1. T′-lanthanum cuprate: WC average DOS within approximately ±0.2 eV of the Fermi level 0.124 states/eV per atom
2. tetragonal Ca₃YO₃N (I4̄2m, #121): HSE06 calculated energy gap 3.27 eV
3. orthorhombic BeZn₂S₃ (Imm2, #44), pressure: 9 GPa: PBEsol lowest q = 0 optical phonon frequency ν_opt (minus sign if imaginary) 93.63 cm-1, average high-frequency dielectric constant 5.955, directionally averaged long-wavelength refractive index 2.440
4. orthorhombic ScInO₃ (Pnma, #62), hole-type charge carriers: r2SCAN + SOC 300 K Seebeck coefficient when doped to 1e+18 carriers per cubic centimeter 588 μV K⁻¹, 300 K Seebeck coefficient when doped to 1e+19 carriers per cubic centimeter 391 μV K⁻¹, 300 K Seebeck coefficient when doped to 1e+20 carriers per cubic centimeter 203 μV K⁻¹, 300 K Seebeck coefficient when doped to 1e+21 carriers per cubic centimeter 71 μV K⁻¹
5. triclinic Ga₄Te₃Se₃ (P1, #1), pressure: 4 GPa: PBEsol (remark: doubtful) static dielectric constant 15.0
6. tetragonal SrMgPt₂Zn (I4̄m2, #119): r2SCAN average Bader charge of Sr 1.42 e, average Bader charge of Mg 1.56 e, average Bader charge of Pt -1.60 e, average Bader charge of Zn 0.21 e
7. cubic YZrAl₄ (F4̄3m, #216): r2SCAN (remark: without LO-TO splitting) highest-frequency Γ mode without LO–TO splitting 439 cm-1
8. trigonal PbGeTeO₆ (P312, #149), (112̄0) facet: r2SCAN+rVV10 surface ionization potential (semilocal DFT) 6.96 eV, surface electron affinity (semilocal DFT) 4.30 eV
9. trigonal CaAl₂Ge₂ (P3̄m1, #164), conduction-band electrons: HSE06 + SOC maximum PF/τ at 300 K 12 ×10¹⁰ W/(m K² s), maximum PF/τ at 600 K 38 ×10¹⁰ W/(m K² s), maximum PF/τ at 900 K 70 ×10¹⁰ W/(m K² s)
10. La4IrTeS2 (P2/m): r2SCAN+rVV10 La–Ir nearest-neighbor distance 2.87 Å, La–S nearest-neighbor distance 2.90 Å, La–Te nearest-neighbor distance 3.15 Å
11. rhombohedral Nb₃Mo₃PbGe (R3, #146): HSE06 E_form -0.10 eV/atom
12. sulvanite-type copper tantalum sulfide, missing S atom: r2SCAN with HSE06 band edges (remark: further charges may be stable) unpaired electron count at charge +1 1, unpaired electron count at charge 0 0.00, unpaired electron count at charge -1 1
13. P-3m1 MgCl2(0001) on Fm-3m SrO(100): r2SCAN+rVV10 with HSE06 band edges valence-band edge of MgCl₂ above that of SrO -4.35 eV, conduction-band edge of MgCl₂ above that of SrO -2.13 eV
14. rhombohedral Zn₂TeSe (R3m, #160), hole-type charge carriers: r2SCAN + SOC (remark: The undoped crystal's own electrons and holes change the coefficient by 10 μV/K or more up to 10¹⁸ per cm³ at 900 K, and the second set's often at heavier doping and lower temperature too. Those values hang on the gap, and on giving electrons and holes the same relaxation time. r2SCAN usually makes a gap too narrow. HSE06 gives these bands a gap of 1.26 eV) 600 K Seebeck coefficient when doped to 1e+18 carriers per cubic centimeter 487 μV K⁻¹, 600 K Seebeck coefficient when doped to 1e+19 carriers per cubic centimeter 294 μV K⁻¹, 600 K Seebeck coefficient when doped to 1e+20 carriers per cubic centimeter 136 μV K⁻¹, 600 K Seebeck coefficient when doped to 1e+21 carriers per cubic centimeter 50 μV K⁻¹
15. FeTi4Te8 (C2/m): r2SCAN+rVV10 C44 34.8 GPa, C55 34.8 GPa, C66 35.8 GPa, C15 -0.2 GPa, C25 -8.7 GPa, C35 6.9 GPa
16. Nb3Se5Cl7 (P21/m): r2SCAN+rVV10 E_form -1.24 eV/atom
17. tetragonal Sc₂Ti₂Sn₂O (I4/mmm, #139), neutral missing O atom, 35-atom host supercell, chemical potentials taken from the elemental phases: MACE-MPA-0 (machine-learned potential) defect formation enthalpy ΔH_f 5.41 eV
18. C8H6Br2CuN2 (C2/m): r2SCAN+rVV10 H 1s orbital occupancy per atom 0.7, normalized first moment of the occupied H 1s projected density of states about the VBM -6.12 eV, Br 4p orbital occupancy per atom 5.6, normalized first moment of the occupied Br 4p projected density of states about the VBM -1.32 eV
19. cubic Fe₃PtN (Pm3̄m, #221): r2SCAN mean Bader atomic volume of iron 9.4 Å3, mean Bader atomic volume of platinum 20.1 Å3, mean Bader atomic volume of nitrogen 8.5 Å3
20. hexagonal perovskite Ba₃Cr₂WO₉, (101̄2) facet, terminated by a half-occupied layer of Ba, with BaO₂ beneath: r2SCAN+U filled surface-state position with respect to the VB maximum 0.24 eV, depth of empty surface states below the conduction band minimum 0.57 eV, azimuthally averaged tensile surface stress 0.4 N/m
21. trigonal GdV (P3̄m1, #164): r2SCAN (remark: the magnetic order is undecided) magnetic moment per atom 4.03 μB per atom
22. orthorhombic BaCaSi (Pnma, #62): r2SCAN bulk modulus 33 GPa
23. rhombohedral Li₂TlAgCl₆ (R3, #146): r2SCAN energy above hull (E_hull) 6 meV atom⁻¹, cohesive energy per atom 2.89 eV/atom, D_calc 4.01 g/cm3, heat of formation with spin-orbit effects included -1.295 eV/atom
24. β-tungsten: GFN1-xTB (tight binding) volume per atom 17.7 Å3/atom; vs measured: volume = 16.42 Å³/atom (diffraction)